With DFT (PBEsol), we obtain for Mo2SrBaO8 (space group Pm) (+1.6% equibiaxial strain in (100), other strain components zero) a strain energy of 2.679 meV atom⁻¹ and a mean in-plane stress (negative in compression) of 1.612 GPa.
Measurements on SrSeO4 (P21/c) find a volume of 14.52 Å³/atom (diffraction). With r2SCAN meta-GGA, we obtain for SrSeO4 (space group P2_1/c) a mean atomic volume of 14.6 Å³ per atom.
Calculations on a Si_Al center in Zr–Al–O glass (18.2 at.% Zr, 18.2 at.% Al and 63.6 at.% O) (site-averaged, E_F at the VBM, chemical potentials referenced to elemental Si and fcc Al) with r2SCAN meta-GGA (remark: the same calculation in HSE06 failed its lab check; a learned potential made the glass) yield a defect formation energy (q = +1) of -1.70 eV, a defect formation energy (q = 0) of 1.96 eV and a defect formation energy (q = -1) of 5.74 eV.
With r²SCAN+rVV10, we obtain for WMoTe2S2 (space group P-6m2) a phonon band center of 214 1/cm, a Debye temperature from the mean phonon frequency of 411 K, a largest gap in the phonon spectrum of 54 1/cm, a zero-point energy correction of 39.8 meV atom⁻¹ and an isochoric specific heat capacity (298 K) of 0.225 J/(g K).
With SCAN, we obtain for Cu2IrTa (space group I4/mmm) a mean atomic volume of 13.5 Å³ per atom.
Calculations on HfRb2Si2O7 (space group P2_1/m) with r2SCAN meta-GGA yield a 2p-projected electron count per O site in the occupied bands of 5.1 and a band center ε_2p − E_VBM of occupied O states of -2.33 eV.
Calculations on Ru2PbO6 (space group P-31m) with r2SCAN meta-GGA yield a first-neighbor distance r(Ru–O) of 1.94 Å and a first-neighbor distance r(Pb–O) of 2.50 Å.
With r2SCAN meta-GGA, we obtain for FeSeS (space group Pmn2_1) (T = 300 K) a grain-interior phonon thermal conductivity parallel to a at 100 nm grain size of 21 W m⁻¹ K⁻¹, a κ_L ∥ b (within one 100 nm grain) of 14 W m⁻¹ K⁻¹ and a single-grain lattice thermal conductivity κ_l (c axis, 100 nm grain) of 16 W m⁻¹ K⁻¹.
With DFT (PBEsol), we obtain for Ti2ZrB6 (space group R-3m) a C44 of 264.7 GPa, a Poisson's ratio (Voigt–Reuss–Hill average) of 0.129, a speed of sound (longitudinal, polycrystalline) of 10.73 km/s, an aggregate shear-wave velocity V_S of 7.002 km/s and a Debye characteristic temperature from elastic data of 1099 K.
With r2SCAN meta-GGA, we obtain for PtHfBa (space group P4/nmm) a reflectivity for light of wavelength 450 nm of 37 %, a reflectivity for light of wavelength 550 nm of 43 %, a reflectivity for light of wavelength 633 nm of 48 % and a reflectivity for light of wavelength 650 nm of 50 %.
Calculations on SnKRb2Br5 (space group Cmc2_1) with r²SCAN+rVV10 yield a formation energy per atom of -1.57 eV/atom.
With r2SCAN meta-GGA, we obtain for CuGeF6 (space group P-1) (at 300 K) a phononic part of the thermal conductivity for heat flow along the crystallographic a axis of 5.4 W m⁻¹ K⁻¹, a lattice thermal conductivity κ_l in the b direction of 4.0 W m⁻¹ K⁻¹ and a κ_lat (c axis) of 6.7 W m⁻¹ K⁻¹.
With r2SCAN meta-GGA, we obtain for a (0001)-oriented surface of RuMnSi (space group P-62m) a surface formation energy of 2.14 J m⁻².
With r2SCAN meta-GGA, we obtain for a (112)-oriented surface of CdSiAs2 (space group P-4m2) (outermost layer As, subsurface CdSi) a surface formation energy of 0.47 J m⁻².
Calculations on Fe6AlGaSi4 (space group I4/mmm) with HSE06 hybrid DFT yield a N(E) within ~0.4 eV of E_F of 0.186 states/eV per atom, a G_Hill of 157.0 GPa, a Young's modulus E in the Hill approximation of 392.0 GPa, a highest zone-center phonon frequency of the computed cell of 480.1 1/cm, a Poisson's ratio (Voigt–Reuss–Hill average) of 0.248 and a speed of sound (longitudinal, polycrystalline) of 8.049 km/s.
With HSE06 hybrid DFT, we obtain for Ga2Co2Ir2TiHf (space group P-4m2) (at the lattice parameters of HfMnIr2Co2Ga2) a N(E) within ~0.2 eV of E_F of 0.206 states/eV per atom, a spin polarization near the Fermi level of 99.01 % and a maximum local spin moment of 1.527 μB.
With r2SCAN meta-GGA, we obtain for AlCuGeS4 (space group I-4) an ε(0) of 8.8.
Calculations on a (010)-oriented surface of RhAgF6 (space group P-1) (outermost layer F, subsurface 2 F, from the bulk band edges) with r2SCAN meta-GGA yield a surface ionization potential of 8.10 eV.
With r²SCAN+rVV10, we obtain for CrAsS3 (space group Pnma) (T = 300 K) a median speed of heat-carrying phonons along the highest-κ direction of 2.3 km/s and a median phonon scattering time for heat-carrying modes in the direction of best heat conduction of 8.4 ps.
With r²SCAN+rVV10, we obtain for the MgIn2S4(100)/In2S3(001) interface a work of separation W_sep of 0.359 J m⁻², a shortest nearest-neighbor distance across the interface of 2.61 Å and an interfacial dipole shift of 0.235 eV.
With r²SCAN with HSE06 band edges, we obtain for a Ni_Al center in rock-salt AlN a zero-phonon transition energy for electron capture by the q = 0 defect of 4.52 eV, a d_FC (electron capture, initial charge state 0) of 0.80 eV, a mean phonon energy E_ph for capture of an electron by the 0 charge state of 90 meV, a lower bound on the electron–phonon coupling strength (Huang–Rhys S) for electron capture at defect charge 0 of 8.9, a classical barrier for electron capture by multiphonon emission at a center of charge 0 of 4.31 eV and a photoluminescence peak energy for radiative recombination of a conduction-band electron with the defect in charge state 0 of 3.72 eV.
With r2SCAN meta-GGA, we obtain for Ga3CaSr (space group Cmcm) a stiffness coefficient c11 of 72.1 GPa, a stiffness coefficient c12 of 23.3 GPa, a stiffness coefficient c13 of 19.3 GPa, a stiffness coefficient c22 of 94.1 GPa, a stiffness coefficient c23 of 25.6 GPa and a stiffness coefficient c33 of 105 GPa.
Calculations on ScY3O4Br4 (space group Amm2) with r²SCAN+rVV10 yield a calculated monolayer band gap of 4.41 eV and a calculated monolayer direct band gap of 4.49 eV.
Calculations on IrRuNi (space group Imm2) with r2SCAN meta-GGA yield a reflectivity for light of wavelength 450 nm of 75 %, a reflectivity for light of wavelength 550 nm of 76 %, a reflectivity for light of wavelength 633 nm of 77 % and a reflectivity for light of wavelength 650 nm of 77 %.
With v2-sregTM, we obtain for GaInNb6 (space group Pm-3) (-1.2% [111] uniaxial strain) (remark: doubtful: the cells may differ in a second way, such as a distortion that only some of them made, so their differences needn't come from the stated change) a N(E) within ~0.2 eV of E_F of 1.377 states/eV per atom.
With r²SCAN+rVV10, we obtain for the Zr2Ni(110)/GeF2(101) interface a shortest nearest-neighbor distance across the interface of 2.12 Å and an interfacial dipole shift of -0.88 eV.
With r2SCAN meta-GGA, we obtain for a neutral P_i center in Al5GaP3As3 (space group Pm) (24-atom supercell, elemental reference states) a defect formation enthalpy ΔH_f of 3.67 eV.
Calculations on NaCr(SeO4)2 (space group C2/m) with r2SCAN meta-GGA yield a splitting between the top valence band and the next same-spin band of 0.12 eV.
With HSE06 + SOC, we obtain for holes in CdO (space group Fm-3m) a maximum PF/τ at room temperature of 100 ×10¹⁰ W/(m K² s), a maximum PF/τ at 600 K of 200 ×10¹⁰ W/(m K² s) and a maximum PF/τ at 900 K of 250 ×10¹⁰ W/(m K² s).
Calculations on BaSrZr2O6 (space group Imm2) with r2SCAN meta-GGA yield a mean atomic volume of 14.4 Å³ per atom.
Calculations on RhCu3Al6 (space group P3m1) with r2SCAN meta-GGA (remark: metallic, and in good metals electrons carry most of the heat) yield a bulk-to-shear modulus ratio of 1.50, a v_l of 6.84 km/s, a transverse acoustic velocity of 4.06 km/s, an average sound speed v_avg of 4.50 km/s, a Debye temperature (Θ_D) of 546 K and a κ_min of 1.4 W m⁻¹ K⁻¹.
Calculations on CuCaAs (space group P6_3/mmc) with HSE06 hybrid DFT yield a calculated energy band gap of 0.51 eV.